Computed values

Formula  Space group  System  Theory  Remark  Result  lab value
L21 ScNi2Sn  -  -  PBEsol + spin-orbit coupling  -  temperature coefficient of resistance (TCR) at 300 K 0.35 % per K; electrical resistivity at 77 K 8.0 μΩ cm; lowest 8 nm nanowire resistivity among the three axes at 300 K 51 μΩ cm; current-weighted electron mean free path at 300 K 3.4 nm; Drude relaxation time at 300 K 7.7 fs; κe (Wiedemann–Franz, 300 K) 18 W/(m K)  -
Ba1 Ga3 In4  P4/mmm, No. 123  -  r2SCAN  -  PDOS(EF) of barium 5d orbitals per eV per atom of Ba 0.21; PDOS(EF) of indium 5s orbitals per eV per atom of In 0.075; PDOS(EF) of indium 5p orbitals per eV per atom of In 0.18; PDOS(EF) of gallium 4s orbitals per eV per atom of Ga 0.045; PDOS(EF) of gallium 4p orbitals per eV per atom of Ga 0.20  -
TaAs2(20-1) grown on cubic C(110)  -  -  r2SCAN+rVV10  -  shortest distance across the interface 2.02 Å  -
trigonal SiO2(10-10) grown on Bi2MoO6(120)  -  -  r2SCAN+rVV10  -  shortest distance across the interface 1.63 Å  -
Mn1 Mo1 O6 Sr2  P1, No. 1  -  HSE06  -  max. abs. magnetic moment per Mn atom (within atomic spheres) 4.07 μB; max. abs. magnetic moment per Mo atom (within atomic spheres) 0.47 μB  Mn1 Mo1 O6 Sr2 (P21/c): ordered moment = 4.17 μB (for Mn, 1.8 K, neutron powder diffraction)
Ce1 F1 N1  P4/nmm, No. 129  -  r2SCAN  -  square root of the c-axis mean-square displacement (MSD) of Ce at 298 K 0.061 Å; rms thermal displacement of Ce atoms normal to the c axis at 298 K 0.063 Å; square root of the c-axis mean-square displacement (MSD) of N at 298 K 0.085 Å; rms thermal displacement of N atoms normal to the c axis at 298 K 0.074 Å; square root of the c-axis mean-square displacement (MSD) of F at 298 K 0.093 Å; rms thermal displacement of F atoms normal to the c axis at 298 K 0.107 Å  -
Co1 Ir1  R-3m, No. 166  (10-11) surface, 9.1 Å thick film  HSE06  doubtful: the cells may differ in a second way, such as a distortion that only some of them made, so their differences needn't come from the stated change  near-Fermi-level density of states (DOS, window half-width ≈ 0.2 eV) 0.439 states/eV per atom; near-EF spin polarization -1.93 %; maximum local spin moment 2.231 μB  -
Mo1 S8 Ta4  P-3m1, No. 164  -  r2SCAN+rVV10  -  main component Vzz of the EFG tensor at Mo -2.55 ×10²¹ V/m²; Mo quadrupolar asymmetry parameter ηQ 0.00; magnitude of the Mo quadrupole coupling constant 1.35 MHz; highest nuclear quadrupole resonance frequency of molybdenum 0.406 MHz  -